DFT results

| compound | symmetry | system | theory | remark | result | experiment |
|---|---|---|---|---|---|---|
| MoReAlSi$_{3}$ | P4$_{2}$/mnm, tetragonal | - | r2SCAN meta-GGA | - | volume per atom 13.4 Å3/atom | - |
| La2PbCl2 | P-3m1 | neutral La vacancy, 30-atom cell | r2SCAN+D3(BJ) | - | mean radial shift ⟨Δr⟩ of the defect's first neighbours (negative if inward) 0.025 Å; maximum atomic displacement in the host lattice 0.167 Å | - |
| Zr$_{2}$PtN | Cmcm, orthorhombic | - | r2SCAN meta-GGA | - | plasma frequency ω$_{p}$ 4.13 eV; root mean square (RMS) electron velocity on the Fermi surface 3.79 ×10⁵ m/s; interconnect figure of merit ρλ 11.9 ×10⁻¹⁶ Ω m²; lowest Drude plasma frequency 3.00 eV; largest principal plasma frequency 5.15 eV; electrical resistivity times electron mean free path (ρ·λ) for transport along the best axis 8.84 ×10⁻¹⁶ Ω m² | - |
| CsAu(NH$_{3}$) | C2/c, monoclinic | - | r2SCAN meta-GGA | - | EFG V$_{zz}$ (Cs) -4.78 ×10²¹ V/m²; EFG asymmetry parameter η at the Cs site 0.78; magnitude of e²qQ/h at the Cs site 0.397 MHz; maximum cesium nuclear quadrupole resonance (NQR) frequency 0.080 MHz; EFG V$_{zz}$ (N) -7.53 ×10²¹ V/m²; EFG asymmetry parameter η at the N site 0.07 | - |
| Sc$_{3}$Cu$_{2}$Zn$_{3}$ | P$\bar{6}$2m, hexagonal | - | r2SCAN meta-GGA | - | EFG V$_{zz}$ (Sc) 2.60 ×10²¹ V/m²; EFG asymmetry parameter η at the Sc site 0.60; magnitude of e²qQ/h at the Sc site 13.8 MHz; maximum scandium nuclear quadrupole resonance (NQR) frequency 2.85 MHz; EFG V$_{zz}$ (Cu) 3.00 ×10²¹ V/m²; EFG asymmetry parameter η at the Cu site 0.00 | - |
| C$_{12}$H$_{14}$Cl$_{2}$O$_{5}$S | P$\bar{1}$, triclinic | - | r2SCAN+rVV10 | - | mean Bader atomic volume of carbon 8.9 Å^3; mean Bader atomic volume of hydrogen 5.2 Å^3; mean Bader atomic volume of oxygen 16.4 Å^3; mean Bader atomic volume of sulfur 17.4 Å^3; mean Bader atomic volume of chlorine 29.6 Å^3 | - |
| K2PtTe2 | Immm | - | r2SCAN meta-GGA | - | volume per atom 32.6 Å3/atom | - |
| Ni$_{2}$Zn | C2/m, monoclinic | - | r2SCAN meta-GGA | metallic, and in good metals electrons carry most of the heat | ratio of bulk to shear moduli (K/G) 2.46; longitudinal elastic wave velocity (v$_{l}$) 5.60 km/s; shear sound velocity 2.88 km/s; mean sound speed 3.22 km/s; Debye temperature (Θ$_{D}$) 429 K; κ$_{min}$ 1.3 W/(m·K) | - |
| BaMg(CO3)2 | R-3c | interstitial O | HSE06 hybrid DFT | further charges may be stable | trap level E$_{t}$ − E$_{v}$ (0/2-) 2.61 eV; trap depth E$_{c}$ − E$_{t}$ (0/2-) 3.67 eV | - |
| La2InN | Cmcm | - | r2SCAN meta-GGA | - | theoretical density 6.92 g/cm^3; energy above the lowest-energy combination of other phases 45 meV atom⁻¹; cohesion energy 4.83 eV atom⁻¹; DOS(E$_{F}$) 0.56 per eV per atom | - |
| Rb4Y3PuTe8 | R-3m | - | HSE06 hybrid DFT | - | calculated band gap 1.95 eV | - |
| CsZn2SbBr8 | No. 148 | - | r2SCAN+rVV10 | - | splitting of the top two valence bands 0.00 eV | - |
| ScNi | Pm$\bar{3}$m, cubic | - | optB88-vdW | - | volume per atom 15.6 Å3/atom | volume 15.94 Å³/atom (diffraction) |
| Rh$_{2}$B$_{3}$ | P6$_{3}$/mmc, hexagonal | - | r2SCAN meta-GGA | - | bulk modulus 270 GPa | - |
| TiCoB | Pnma | - | r2SCAN meta-GGA | - | EFG V$_{zz}$ (Ti) -1.05 ×10²¹ V/m²; EFG asymmetry parameter η at the Ti site 0.47; magnitude of e²qQ/h at the Ti site 6.26 MHz; maximum titanium nuclear quadrupole resonance (NQR) frequency 1.31 MHz; EFG V$_{zz}$ (Co) 2.77 ×10²¹ V/m²; EFG asymmetry parameter η at the Co site 0.84 | - |
| Pd(111)/fluorite-type CdF$_{2}$(111) | - | - | r2SCAN+rVV10 with HSE06 band edges | - | E$_{c}$ − E$_{F}$ at the interface 1.11 eV | - |
| ordered In$_{0.5}$Ga$_{0.5}$S$_{0.75}$Se$_{0.25}$ | Cm, monoclinic | +2% biaxial strain in the (100) plane | r2SCAN meta-GGA | - | calculated lowest direct band-gap energy E$_{dir}$ 0.984 eV | - |
| Sc$_{2}$CrGa$_{3}$ | P6$_{3}$/mmc, hexagonal | - | r2SCAN+SOC | - | MAE/V 0.16 MJ/m³; MAE 0.11 meV per magnetic atom; anisotropy field B$_{a}$ 1.2 T; magnetic hardness parameter κ 1.28; theoretical limit of the magnetic energy product (BH)_max 25 kJ/m³; spin contribution to the magnetization 0.35 T | - |
| Cu4HfSe4 | I-42m | - | r2SCAN shifted to the HSE06 gap | - | calculated absorption onset energy minus bandgap 0.03 eV; direct absorption onset at α = 10 μm⁻¹ 3.24 eV; coefficient of direct absorption for 589 nm light 0.00 per μm; theoretical maximum power conversion efficiency of a 0.5 μm thick solar cell from direct absorption 12.8 % | - |
| Zn$_{2}$Ti$_{2}$SnO$_{7}$ | Cmc2$_{1}$, orthorhombic | - | r2SCAN meta-GGA | - | mean atoms-in-molecules (AIM) charge on Zn 1.34 e; mean atoms-in-molecules (AIM) charge on Ti 2.22 e; mean atoms-in-molecules (AIM) charge on Sn 1.52 e; mean atoms-in-molecules (AIM) charge on O -1.24 e | - |
| Nb$_{8}$Pt | - | slab model of the (110) surface, about 14 Å thick, with Ti for the outermost Nb | HSE06 hybrid DFT | - | calculated band gap 0.00 eV | - |
| V$_{2}$CuSn | P4/mmm, tetragonal | - | r2SCAN meta-GGA | - | DOS at E$_{F}$ with SOC 0.39 per eV per atom | - |
| Sc6O | P-31m | - | r2SCAN meta-GGA | - | G 45 GPa; Young's modulus of elasticity 112 GPa | - |
| La$_{4}$AsTe$_{7}$ | P$\bar{4}$m2, tetragonal | - | r2SCAN+rVV10 | - | ΔH$_{f}$ -1.60 eV atom⁻¹ | - |
| SrAg$_{10}$In$_{2}$ | Fmmm, orthorhombic | - | r2SCAN meta-GGA | - | ρλ along the worst axis 18.8 ×10⁻¹⁶ Ω m² | - |
| Ca$_{3}$Ag$_{3}$In$_{8}$ | Immm, orthorhombic | - | r2SCAN meta-GGA | - | ε′(633 nm) -5.7; imaginary part of the dielectric function at 633 nm 28 | - |
| Sc$_{8}$Ga$_{2}$Bi | C2/m, monoclinic | - | r2SCAN meta-GGA | - | d$_{NN}$(Sc–Ga) 2.81 Å; d$_{NN}$(Sc–Bi) 3.12 Å | - |
| 1T-SnSe$_{2}$ | - | - | r2SCAN+rVV10 | - | volume per atom 26.4 Å3/atom | volume 25.73 Å³/atom (diffraction) |
| InSb$_{2}$S$_{4}$Cl | C2/m, monoclinic | interstitial hydrogen, in the growth that favours it most | r2SCAN+rVV10 with HSE06 band edges | further charges may be stable | ΔE$_{f}$(q = +1) with the Fermi energy at the VBM -0.20 eV; ΔE$_{f}$(q = -1) with the Fermi energy at the VBM 2.87 eV | - |
| Rb$_{2}$KPu$_{3}$O$_{12}$ | R$\bar{3}$m, rhombohedral | - | r2SCAN meta-GGA | - | energy above hull (E$_{hull}$) 37 meV atom⁻¹; cohesion energy 4.94 eV atom⁻¹; theoretical density 5.98 g/cm^3; ΔE$_{f}$ with SOC -2.467 eV atom⁻¹ | - |
| AgAuCuSbS$_{4}$ | P222, orthorhombic | - | PET-MAD-S 1.6 (machine-learned potential) | - | volume per atom 28.4 Å3/atom | - |
| La2MgO4 | Cmce | - | r2SCAN meta-GGA | - | EFG V$_{zz}$ (La) -16.2 ×10²¹ V/m²; EFG asymmetry parameter η at the La site 0.24; magnitude of e²qQ/h at the La site 80.8 MHz; maximum lanthanum nuclear quadrupole resonance (NQR) frequency 17.2 MHz; EFG V$_{zz}$ (Mg) 3.28 ×10²¹ V/m²; EFG asymmetry parameter η at the Mg site 0.10 | - |